Calculated properties

We ran r2SCAN+rVV10 on NpRbI2Br6 in P-1 and found that its energy above the hull (EAH) is 77 meV per atom, its atomization energy per atom is 2.94 eV/atom, its ρ_calc is 4.70 g cm⁻³ and its formation energy per atom including spin-orbit coupling is -1.192 eV/atom. When Lu2RuCu3Si4 in Pma2 (no spin) is calculated with r²SCAN, the calculated VBM–CBM gap is 0.00 eV. We ran PBEsol+D3(BJ) on Cu2AgI4 in P-42m ((001) plane strained biaxially by -1.2%) and found that its calculated VBM–CBM gap is 0.00 eV. We ran r²SCAN on an Au contact to Ga2AsSb (001) and found that its energy per unit interface area is 0.30 J m⁻². We ran HSE06 on p-type carriers in NaCl-type dysprosium monoarsenide and found that its S at carrier concentration 1e+18 cm⁻³ and T = 900 K is -13 μV K⁻¹, its S at carrier concentration 1e+19 cm⁻³ and T = 900 K is -13 μV K⁻¹, its S at carrier concentration 1e+20 cm⁻³ and T = 900 K is -9 μV K⁻¹ and its S at carrier concentration 1e+21 cm⁻³ and T = 900 K is 32 μV K⁻¹. When Zn2Ir7Y3 in R-3m is calculated with r²SCAN, the bandgap calculated with spin–orbit coupling (SOC) is 0.00 eV. When the Mg (10-11)/Mg3P2O8 (011) interface is calculated with r2SCAN+rVV10, the minimum interfacial distance is 1.97 Å and the interfacial dipole is 0.19 eV. When PtSe in P42/mmc is calculated with r²SCAN, the electric field gradient V_zz at Se is 6.35 ×10²¹ V/m² and the Se quadrupolar asymmetry parameter η_Q is 0.00. When C6H18F4GeP2 in P21/c is calculated with r2SCAN+rVV10, the atomic volume is 9.2 Å³ per atom. As measured, it has a volume of 9.65 Å³/atom (100 K, diffraction). We ran r²SCAN on Zn12CuMn2 in Pmmm and found that its electric field gradient V_zz at Mn is -3.83 ×10²¹ V/m², its Mn quadrupolar asymmetry parameter η_Q is 0.42, its magnitude of the Mn quadrupole coupling constant is 30.6 MHz, its highest nuclear quadrupole resonance frequency of manganese is 8.88 MHz, its electric field gradient V_zz at Cu is 1.28 ×10²¹ V/m² and its Cu quadrupolar asymmetry parameter η_Q is 0.91. We ran r²SCAN on Sn2Ga2Y3 in Immm and found that its ratio of absorption cross-section to particle volume for a small sphere suspended in water at wavelengths of 400 to 700 nm is 14 μm²/μm³ and its ratio of absorption cross-section to particle volume for a small sphere suspended in water at wavelengths of 700 to 1350 nm is 5.7 μm²/μm³. We ran r²SCAN on a (111)-oriented surface of Au3Li in Pm-3m and found that its work function φ is 4.56 eV. When β-K2SO4-type dibarium silicate is calculated with HSE06, the electronic dielectric constant is 3.22, the real part of the refractive index is 1.79, the double refraction is 0.029, the optical reflectivity at photon energies below E_g is 0.081 and the electronic dipole polarizability is 11.4 Å³ per formula unit. In the lab, it shows a refractive index of 1.81 (at 589 nm, least principal value). When Cr3V3Ge2 in R32 ((0001) plane strained biaxially by -1.6%) is calculated with OFR2, the DOS near E_F (about ±0.2 eV) is 0.482 states/eV per atom. When L12 Cu3Pd (calculated at 300 K) is calculated with r²SCAN, the wavenumber below which vibrational modes carry 50% of the heat current is 96 cm⁻¹ and the wavenumber below which vibrational modes carry 90% of the heat current is 170 cm⁻¹. When Al2CaSb2O7 in R32 is calculated with HSE06, the calculated E_g (direct) is 4.70 eV, the ρ_calc is 4.07 g cm⁻³ and the decomposition energy (negative if stable) is 43 meV per atom. When a P-on-Si substitution in olivine-type Ca2SiSe4 is calculated with HSE06, the donor level (+/0) above E_v is 2.17 eV, the donor level (+/0) below E_c is 1.28 eV, the acceptor level (0/-) above E_v is 2.39 eV and the acceptor level (0/-) below E_c is 1.07 eV. When Ge5Te6 in R-3m is calculated with r2SCAN+rVV10, the enthalpy of formation is -0.04 eV/atom. When a Nb-on-Sn substitution in 1T-stannic sulfide (optimal growth conditions for forming the defect) is calculated with r2SCAN+rVV10 with HSE06 band edges, the formation energy with the Fermi level at midgap is 0.86 eV. When an As-on-S substitution (next to 2 Au) in AuLaS2 in Pc (1 of 16 replaced) is calculated with HSE06, the ΔE_sub is 1.87 eV. We ran r2SCAN, from the Fermi surface on AlBe16Pd4Li3 in P-43m and found that its ⟨ħω_p⟩ is 3.78 eV. We ran r2SCAN+rVV10 with HSE06 band edges on a SiC (100) [F-43m]/Ca3PN (100) stack and found that its valence-band offset (SiC minus Ca3PN) is -0.19 eV and its conduction-band offset (SiC minus Ca3PN) is 0.41 eV. When DyMnO3 in Pnma is calculated with r2SCAN+U, the rms displacement of O along the a axis at 298 K is 0.077 Å, the O rms displacement from equilibrium along b, ⟨u_b²⟩^(1/2), at 298 K is 0.075 Å and the rms displacement of O along c at 298 K is 0.073 Å. We ran r²SCAN on Sn2Cr3Se6 in C2/m and found that its Cr 3d PDOS per atom integrated over occupied states is 4.7, its DOS-weighted average of E − E_F over occupied Cr 3d states is -2.55 eV, its Sn 5s PDOS per atom integrated over occupied states is 1.9, its DOS-weighted average of E − E_F over occupied Sn 5s states is -6.39 eV, its Sn 5p PDOS per atom integrated over occupied states is 1.7 and its Se 4p PDOS per atom integrated over occupied states is 4.6. We ran r2SCAN+rVV10 on In2Sr3As4 in C2/c and found that its electron effective mass m* is 0.20 mₑ. When Li2RbIBr2 in P21/m is calculated with r2SCAN+rVV10 shifted to the HSE06 gap, the long-wavelength index of refraction is 1.72, the electronic dielectric constant is 2.95, the index of refraction at 589 nm is 1.75, the Δn (long-wavelength limit) is 0.004, the optical anisotropy Δn (589 nm) is 0.004 and the Abbe number is 33. When Ta2CrSr3O9 in P-3m1 is calculated with r2SCAN+U, the worst-axis ρ_0λ is 40.1 ×10⁻¹⁶ Ω m² and the spin polarization of the current is -100 %. We ran GGA-PBEsol on Cr2CaB6 in Immm and found that its DOS near E_F (about ±0.4 eV) is 0.427 states/eV per atom. We ran r²SCAN on Pd6Sn2P in P-62m and found that its shear modulus G is 45.5 GPa, its elastic modulus is 125 GPa, its ν is 0.37, its ρ_calc is 10.4 g cm⁻³, its bulk modulus of elasticity is 155 GPa and its A^U is 0.94. We ran r2SCAN+rVV10 on tsumoite (bismuth monotelluride) and found that its ρ_calc is 8.00 g cm⁻³, its decomposition energy (negative if stable) is 4 meV per atom, its atomization energy per atom is 2.75 eV/atom and its density of states at the Fermi energy is 0.02 per eV per atom. When it is measured, the density is 8.23 g/cm³ (tsumoite). When GaCdSbS in R3m (calculated at 300 K) is calculated with r2SCAN+rVV10, the median heat-carrier MFP is 130 nm, the thermal-conductivity-weighted median phonon group velocity is 2.1 km s⁻¹ and the median relaxation time τ of the heat carriers is 63 ps. When a (001)-oriented surface of CoTmGe2 in Cmcm (spin polarization neglected) is calculated with r²SCAN, the work function φ is 4.27 eV.